First-principles data

SCAN run on LiB3C3N2 [Pnma] finished: energy of formation = -0.71 eV per atom
HSE06+SOC run on Si0.8125Ge0.1875/Si0.625Ge0.375 heterojunction on Si(110) finished: electron barrier from the first layer into the second = 0.0411 eV, hole barrier from the first layer into the second = -0.201 eV, computed first layer's gap = 0.955 eV, computed second layer's gap = 0.795 eV
HSE06+SOC run on NH4Be2(BO3)F2 [R3], n-type carriers finished: highest power factor over relaxation time (300 K) = 3.2 ×10¹⁰ W/(m K² s), highest power factor over relaxation time (600 K) = 8.9 ×10¹⁰ W/(m K² s), highest power factor over relaxation time (900 K) = 16 ×10¹⁰ W/(m K² s)
DFT-r2SCAN run on NaTa(AsO4)2 [C2/m] finished: hole mass (along b) = 1.4 m_e, hole mass (at 11° from the normal to the ab plane) = 14 m_e
r²SCAN+rVV10 shifted to the HSE06 gap run on SnON [C2/m] finished: refractive index at 589 nm (along c) = 2.14, refractive index at 589 nm (perpendicular to the bc plane) = 2.32, refractive index at 589 nm (along b) = 2.38
DFT-r2SCAN run on YAsS(001) [Pnma], YAsS-terminated, with YAsS beneath finished: tensile surface stress averaged over directions = 0.4 N/m
r²SCAN+SOC run on Pd14AuBi [P4/mmm] finished: density of states within about 0.4 eV of the Fermi level = 1.289 states/eV per atom
DFT-r2SCAN run on Sr2CaIrO6 [I4/m] finished: gap slope with pressure = -11.2 meV/GPa, computed gap slope with log volume = 1.39 eV, computed least direct gap slope with log volume = 0.43 eV, log moment slope with log volume = 0.10, hydrostatic bulk modulus = 124 GPa
HSE06+SOC run on Sr4Al6MoO16 [I-4m2], n-type carriers (remark: The electrons are so heavy that they may hop rather than move in bands, which the calculation assumes) finished: Seebeck coefficient at 900 K (doping 1e+18 per cm³) = -747 μV/K, Seebeck coefficient at 900 K (doping 1e+19 per cm³) = -549 μV/K, Seebeck coefficient at 900 K (doping 1e+20 per cm³) = -350 μV/K, Seebeck coefficient at 900 K (doping 1e+21 per cm³) = -145 μV/K
r²SCAN+D3(BJ) run on SnGe2S5Te [P1], on the lattice of Hf2SnS5Te finished: lowest optical phonon at the zone centre (negative if imaginary) = 75.36 cm⁻¹
r²SCAN+rVV10 run on BaSrAs4 [Pm], temperature: 300 K finished: frequency below which heat is carried (50%) = 43 cm-1, frequency below which heat is carried (90%) = 102 cm-1
r²SCAN with HSE06 band edges run on CdGeAsP [I212121], Co_{Ge} defect, at the defect's most favorable μ limit finished: formation energy with Fermi level at valence band top (charge +1) = 1.94 eV, formation energy with Fermi level at valence band top (charge 0) = 2.20 eV, formation energy with Fermi level at valence band top (charge -1) = 2.85 eV, formation energy with Fermi level at valence band top (charge -2) = 3.56 eV, formation energy with Fermi level at valence band top (charge -3) = 5.40 eV
r²SCAN+rVV10 run on 1T-MoS2 finished: volume = 17.9 Å³ per atom [observed: MoS2 (R3m): volume 17.68 Å³/atom (diffraction)]
r²SCAN+rVV10 run on CsUSe2F [P21/m] finished: mean Bader charge (Cs) = 0.85 e, mean Bader charge (U) = 2.16 e, mean Bader charge (Se) = -1.13 e, mean Bader charge (F) = -0.75 e
HSE06+SOC run on BOS [P1], n-type carriers finished: highest power factor over relaxation time (300 K) = 84 ×10¹⁰ W/(m K² s), highest power factor over relaxation time (600 K) = 140 ×10¹⁰ W/(m K² s), highest power factor over relaxation time (900 K) = 170 ×10¹⁰ W/(m K² s)
DFT-r2SCAN run on Gd4IrCd [F-43m] finished: electrons per atom (filled shells, Cd 4d) = 9.9, band centre from the Fermi level (filled shells, Cd 4d) = -8.83 eV
DFT-r2SCAN run on Pd5Pb3(30-1) [C2/c] finished: surface energy = 0.82 J/m²
r²SCAN+rVV10 run on TaMo2S2Se4 [P3m1] finished: density = 6.878 g/cm³, mean distance to the nearest neighbour = 2.504 Å, lattice constant a = 3.341 Å, lattice constant c = 18.80 Å, mean distance from the Mo site to its 6 nearest neighbours = 2.521 Å
DFT-r2SCAN run on Ba3ZnON2 [P4/mmm], neutral N vacancy, N-rich finished: defect formation energy = 1.12 eV
DFT-r2SCAN run on Ca3Zn2Sn7 [P2/m] finished: colour CIELAB (L*) = 83, colour CIELAB (a*) = 3, colour CIELAB (b*) = 2, colour CIELAB (C*) = 4
DFT-r2SCAN run on LaAgAu2 [Fm-3m] finished: absorption of a small sphere in water (400 to 700 nm) = 30 μm²/μm³, absorption of a small sphere in water (700 to 1350 nm) = 4.7 μm²/μm³
r²SCAN+rVV10 run on K3VTe2Se2 [Fmm2] finished: electron mass (along b) = 0.80 m_e, electron mass (along a) = 1.5 m_e, electron mass (along c) = 2.1 m_e
DFT-r2SCAN run on AlTi2O5 [Cmcm] finished: largest atomic moment = 0.34 μB, magnetisation = 0.13 T, lead of parallel spins over the best other order = 5 meV per magnetic atom
r²SCAN+rVV10 run on C12H12I2N2Zn [C2/c] finished: nearest neighbours (H–C) = 1.08 Å, nearest neighbours (N–C) = 1.34 Å, nearest neighbours (N–Zn) = 2.03 Å, nearest neighbours (Zn–I) = 2.55 Å
DFT-HSE06 run on Rb2TlI3 [Immm], +1.5% biaxial strain in the (001) plane finished: longest distance from Tl to its first shell of neighbours = 3.719 Å, strain normal to the (001) plane = -1.258 %
SevenNet-0+D3(BJ) (machine-learned potential) run on YTeH [P-6m2] finished: lowest optical phonon at the zone centre (negative if imaginary) = 131.4 cm⁻¹
r²SCAN+rVV10 shifted to the HSE06 gap run on LiAgH2F8 [P-1] finished: onset of direct absorption at 1 per μm = 3.63 eV, computed onset above band gap = 0.15 eV, onset of direct absorption at 10 per μm = 3.90 eV, direct absorption at 589 nm = 0.00 per μm, efficiency of an ideal solar cell 0.5 μm thick by direct absorption = 0.8 %
DFT-r2SCAN run on Au5Ge2Bi2 [C2/m] finished: resistivity times mean free path along worst axis = 31.4 ×10⁻¹⁶ Ω m²
GW (G0W0@r²SCAN) run on Sm2Ti2O7 [Fd-3m] (remark: 4f levels left out) finished: computed least direct gap = 4.79 eV, quasiparticle weight at valence top = 0.74, quasiparticle weight at conduction bottom = 0.73 [observed: optical gap 3.8 eV (pyrochlore, powder, 298 K, direct, UV-visible absorption Tauc plot)]
DFT-HSE06 run on C4H8ClN [P21/c] finished: computed least direct gap = 6.86 eV, computed band gap with spin-orbit coupling = 6.81 eV
r²SCAN+SOC run on CdZn(SeCN)4 [I-4] finished: valence spin splitting = 21 meV, valence spin splitting coefficient α = 0.13 eV Å, conduction spin splitting = 0.00 meV
r²SCAN+rVV10 run on WMo2Te4Se2 [P-6m2] finished: electrons per atom (filled shells, Te 5p) = 4.1, band centre from the valence band top (filled shells, Te 5p) = -3.04 eV, electrons per atom (filled shells, Se 4p) = 4.3, band centre from the valence band top (filled shells, Se 4p) = -3.86 eV